Calculated properties

Task: estimate the r²SCAN result for Ca2FeAlO5 [Pnma].
Answer: T_MFA 622 K, Curie–Weiss temperature -628 K, energy width of the spin-wave spectrum 67 meV and maximum spin-wave velocity 26 km/s

In experiments on Ba2MgReO6 (Fm-3m), the Curie-Weiss temperature is -14 K.
Task: estimate the r²SCAN result for double perovskite Ba2MgReO6.
Answer: T_MFA 323 K, Curie–Weiss temperature 323 K and energy width of the spin-wave spectrum 241 meV